First-principles data

Within HSE06@PBE, ordered CdS<sub>0.5</sub>Se<sub>0.5</sub> in P-4m2 is found to have a calculated band gap of 1.52 eV. Within HSE06 hybrid DFT, LiSrBr<sub>3</sub> in Cmcm is found to have a calculated band gap of 5.50 eV. Hg<sub>3</sub>AsSe<sub>4</sub>Br in P6<sub>3</sub>mc was studied in HSEsol, where its calculated band gap equals 1.95 eV. As measured, Hg3AsSe4Br (P63mc) has a band gap of 2.1 eV (optical absorption). pyrite-type RuS2 in Pa-3 was studied in WC, where its calculated band gap equals 0.51 eV. Experimentally, it has a band gap of 1.4 eV (laurite, approximate value). AgNbCl6 in C2 (start: r²SCAN) was studied in GW (G0W0@r²SCAN), where its calculated band gap equals 2.52 eV. zinc-blende AlP in F-43m (+0.75% shear strain between [001] and [110]) was studied in PBE+D4, where its calculated band gap equals 1.53 eV. Measurements on unstrained AlP (F-43m) find a band gap of 2.5 eV (300 K). Within r2SCAN meta-GGA, LiGdO<sub>2</sub> in Cmc2<sub>1</sub> is found to have a calculated band gap of 3.13 eV. Within HSE06 hybrid DFT, ordered Sr<sub>0.5</sub>Ca<sub>1.5</sub>Pb in I-42d is found to have a calculated band gap of 1.01 eV.